According to r²SCAN, Cu$_2$AgIr (P4/mmm, No. 123) has a N(E) within ~0.2 eV of E$_F$ of 0.561 states/eV per atom, a mean Fermi speed of 5.346 10⁵ m/s, an elastic stiffness c11 of 325.7 GPa, an elastic stiffness c12 of 54.66 GPa, an elastic stiffness c13 of 173.2 GPa and an elastic stiffness c33 of 271.6 GPa.
At the GGA-PBE level, K$_3$BP$_2$ (C2/c, No. 15) shows a formation energy of -0.42 eV/atom.
At the r2SCAN+rVV10, from the Fermi surface level, Pt$_4$SbTe$_3$ (Pm, No. 6) shows an average plasma frequency ω$_p$ of 5.39 eV.
According to GGA-PBEsol, Hf$_2$ZrC$_3$ (P$\bar{3}$m1, No. 164) has a formation energy of -1.00 eV/atom.
At the PBE+D3(BJ) level, a 2D form of ZrHf$_2$S$_2$Se$_4$ (Cm, No. 8) (1-layer) shows a cleaving energy of 0.42 J/m^2.
According to r²SCAN, Sr3TeO4Br2 (Amm2) has a magnetic moment of 0.00 μ_B/atom.
According to r²SCAN, PtSrBaH$_6$ (C222$_1$, No. 20) has a mass density of 5.91 g cm⁻³, a decomposition energy (negative if stable) of 9 meV per atom and a cohesive energy E$_c$ of 3.28 eV/atom.
According to PBEsol+DMFT at 600 K with a fixed double counting, Ti3Co2Ni4Sn3 (P-3m1) (double counting: fixed, kelvin: 600) has a share of the density of states projected onto magnetic ions at the poorer gap edge in dynamical mean-field theory (0 if there is no gap or a wide band sets it) of 0.0 %.
At the r²SCAN level, cotunnite strontium fluoride shows a static dielectric constant ε$_0$ of 9.4. In the lab, SrF2 (Fm-3m) shows a static permittivity of 6.46 (at 300 K, by the method of substitution, on single crystals).
At the GGA-PBEsol level, Ra5Cu2As2F6 (R-3m) shows a magnetic moment of 0.00 μ_B/atom.
At the PET-MAD-S 1.6 (machine-learned potential) level, VTaC (P3m1, No. 156) shows a Hill-averaged shear modulus G$_H$ of 117.7 GPa, a Hill Young's modulus E$_H$ of 300.2 GPa, an elastic stiffness c11 of 424.0 GPa, an elastic stiffness c12 of 95.96 GPa, an elastic stiffness c13 of 128.5 GPa and an elastic stiffness c33 of 453.1 GPa.
According to r²SCAN, BaZn$_2$P$_2$O$_8$ (P2$_1$/c, No. 14) has a static dielectric constant ε$_0$ of 7.0.
According to phonons alone in PBEsol, at 300 K, NaCl-type lutetium bismuthide has an electron MFP at 300 K of 26.3 nm.
According to VASP (PBEsol with hybrid band edges), ZnTe (dopant: P, doping density: 10^19.33/cm³, growth: 1000 °C at anion share 0.25) has a log₁₀ of the valence-band hole concentration in cm⁻³ of 19.31, an acceptor binding energy of 0.0447 eV, a log₁₀(compensating charge density/cm⁻³) of 18.01 and a chemical potential excess over saturation of -0.0145 eV.
At the GGA-PBEsol level, α-rhombohedral boron (ε$_{biax}$ = -3% in the (0001) plane) shows a unit-cell edge length a of 4.727 Å, a c of 12.56 Å, a mass density of 2.660 g cm⁻³, a mean nearest-neighbour distance of 1.699 Å, a smallest first-neighbour distance of boron of 1.657 Å and a d$_{max}$ from B to its first coordination shell of 1.901 Å. In experiments on unstrained B (phase not stated), the density is 2.34 g/cm³ (at STP). In experiments on unstrained B (α-rhombohedral, R-3m), a = 4.908, c = 12.567 Å (hexagonal cell).
According to r2SCAN+rVV10, BiKTe$_2$ (I4/mcm, No. 140) has a mass density of 5.76 g cm⁻³, a decomposition energy (negative if stable) of 112 meV per atom and a cohesive energy E$_c$ of 2.74 eV/atom.
According to r²SCAN, RbLuHf2O6 (Pmc21) has a mass density of 8.99 g cm⁻³, a decomposition energy (negative if stable) of 49 meV per atom and a cohesive energy E$_c$ of 6.94 eV/atom.
At the r²SCAN level, NiLaGe (I4$_1$md, No. 109) shows an atomic volume of 21.1 Å³ per atom.
According to PBE+D3(BJ), beta-LiAl (Fd-3m) (+2% uniaxial strain along [110]) has a calculated VBM–CBM gap of 0.00 eV. Measurements on unstrained LiAl (NaTl type, Fd-3m) find a band gap of 0 eV (metallic, no gap).
At the LDA level, the (100) surface of orthorhombic ZnGeN2 (Pna21) (8.1 Å film) shows a mean nearest-neighbour distance of 1.826 Å, an extent of the slab's atomic coordinates along the surface normal of 6.498 Å and a minimum distance between any two atoms of 1.759 Å.
At the r²SCAN level, AgCuPt$_2$ (P4/mmm, No. 123) shows an atomic volume of 15.0 Å³ per atom.
At the GGA-PBEsol level, rock-salt NaF (Fm-3m) shows a bulk modulus B$_0$ of 49 GPa. Experimentally, it has a bulk modulus of 48.5 GPa.
According to HSE, SnBrCl (Pnma, No. 62) has a calculated VBM–CBM gap of 3.40 eV.
According to HSE, Rb4MgZnO4 (I222) has a calculated VBM–CBM gap of 3.75 eV.
At the r²SCAN level, RuAsP (Pmn2$_1$, No. 31) shows a static dielectric constant ε$_0$ of 30.2.
According to r²SCAN, Zn$_3$Ni$_2$ (P4$_1$32, No. 213) has a mass density of 8.48 g cm⁻³, a decomposition energy (negative if stable) of 66 meV per atom, a cohesive energy E$_c$ of 2.91 eV/atom and a total density of states (TDOS) at E$_F$ of 0.61 per eV per atom.
According to r2SCAN+rVV10, Os$_2$YSi$_2$ (I4/mmm, No. 139) has a magnetic moment of 0.00 μ_B/atom.
At the r²SCAN level, barium monoaluminate (BaAl$_2$O$_4$) (I$\bar{4}$, No. 82) shows a static dielectric constant ε$_0$ of 8.4.
At the r2SCAN+rVV10 level, (PCl4)(ICl2) (P-421m) shows a formation energy of -0.71 eV/atom.
According to LDA (VWN), CoRu$_4$ (P$\bar{3}$m1, No. 164) (at the lattice parameters of Ru$_4$Ir) has a calculated VBM–CBM gap of 0.00 eV.
At the HSE06@PBE level, KN3 (R-3m) shows a calculated E$_g$^dir of 5.677 eV.
According to MACE-MPA-0 (machine-learned potential), PbHfSi$_2$O$_8$ (I$\bar{4}$m2, No. 119) has a bulk modulus B$_0$ of 182 GPa.